Q: What does r²SCAN give for trigonal Eu2C6S [P-3m1]?
A: The total magnetic moment per atom is 1.56 μB/atom.

Q: What does GGA-PBE give for cubic Cu3Pt [Pm-3m]?
A: The min. optical phonon freq. at Γ (imag. as negative) is 134.9 cm^-1.

Q: What does r²SCAN give for orthorhombic BaAg2Te2 [Pnma]?
A: The total magnetic moment per atom is 0.00 μB/atom.

Task: estimate the r2SCAN+rVV10 result for monoclinic ZrCa2Br6 [P2_1/m] (remark: the magnetic order is undecided).
Answer: largest atomic magnetic moment 0.21 μ_B, magnetisation μ0M 0.00 T and energetic preference for ferromagnetism over the lowest-lying alternative ordering -1 meV per magnetic atom

Task: estimate the r2SCAN+rVV10 result for orthorhombic Ru2CuRbO6 [Cmcm].
Answer: largest atomic magnetic moment 0.63 μ_B, magnetisation μ0M 0.01 T, magnitude of the spin polarization at the Fermi level 34 % and energetic preference for ferromagnetism over the lowest-lying alternative ordering -9 meV per magnetic atom

Q: What does GGA-PBE give for tetragonal ZrGeTe [P4/nmm]?
A: The formation energy is -0.80 eV atom⁻¹.

Task: estimate the r2SCANh result for Cu2FeGeSe4 [I-42m].
Answer: r²SCANh bandgap Eg 1.15 eV and r²SCANh direct–fundamental gap difference 0.24 eV

Q: What does r²SCAN give for B1 NaH?
A: The formation energy is -0.29 eV atom⁻¹.
Experiment gives NaH (Fm-3m) a formation enthalpy of -56.3 kJ/mol (rock-salt, 298 K).

Q: What does GGA-PBE give for orthorhombic BeB2 [Cmcm]?
A: The crystal density is 2.21 g/cc, the cohesion energy is 5.51 eV atom⁻¹ and the density of states at the Fermi level is 0.08 per eV per atom.
In experiments on BeB2 (phase not stated), the density is 2.42 g/cm³ (pycnometry).

Q: What does r2SCAN+U+rVV10 give for orthorhombic CoB2O3F2 [Cmc2_1]?
A: The crystal density is 3.59 g/cc and the decomposition energy (negative if stable) is 10 meV/atom.

Q: What does SevenNet-0 (machine-learned potential) give for a neutral Sn-on-Ge antisite in SnGeO2 [P4/nmm] (32-atom cell, from the pure elements) (remark: doubtful: it includes the strain energy of another functional's geometry)?
A: The defect formation enthalpy ΔHf is -0.25 eV.

Q: What does LDA give for tetragonal IrO2 [P4_2/mnm]?
A: The average volume per atom is 10.4 Å³/atom.
Experiment gives it a volume of 10.68 Å³/atom (diffraction).

Q: What does r²SCAN give for triclinic BaAgF5 [P-1]?
A: The formation energy is -2.49 eV atom⁻¹.

Task: estimate the GGA-PBEsol result for Fe2B [I4/mcm].
Answer: unit-cell parameter a 4.987 Å, c-axis length 4.159 Å, crystal density 7.865 g/cc, average nearest-neighbor distance 2.115 Å and minimum distance between any two atoms 2.079 Å
Experiment gives it a = 5.08, c = 4.25 Å (tetragonal) and a density of 7.43 g/cm³.

Q: What does HSE06@PBE give for a (10-10) film of ZnTe (about 11 Å thick)?
A: The ionization potential (IP) is 5.63 eV.

Q: What does at 0 K, r2SCAN give for rhombohedral NaSCN [R3m]?
A: The largest clamped electro-optic coefficient is 4.40 pm/V, the maximum n³r (clamped) is 22.5 pm/V and the clamped n³r/ε in the optimal direction (ε parallel to the applied field) is 4.73 pm/V.

Task: estimate the r²SCAN result for orthorhombic Ag3Cu2LaH2 [Cmmm].
Answer: total magnetic moment per atom 0.00 μB/atom

Q: What does r²SCAN give for YGeSbO6 [P312]?
A: The electron effective mass m* is 0.43 m_e.

Task: estimate the r²SCAN result for rhombohedral Lu2C3N6 [R32].
Answer: shear modulus 29 GPa and modulus of elasticity 77 GPa

Q: What does r2SCAN+U give for orthorhombic FeLi3O4 [Cmmm]?
A: The crystal density is 3.61 g/cc, the decomposition energy (negative if stable) is 79 meV/atom and the density of states at the Fermi level is 0.14 per eV per atom.

Task: estimate the r²SCAN result for orthorhombic VNiCdO4 [Imma].
Answer: calculated Eg (direct) 0.72 eV

Q: What does HSE06@PBE give for monoclinic SnCdCl4 [C2/m]?
A: The calculated energy gap is 3.77 eV.

Task: estimate the GGA-PBE result for hexagonal La2O3.
Answer: average volume per atom 16.6 Å³/atom
Experiment gives La2O3 (Ia-3) a volume of 18.62 Å³/atom (diffraction).

Q: What does r2SCAN+rVV10 give for Cs2TlBeI5 [I4/mcm]?
A: The calculated energy gap is 3.37 eV.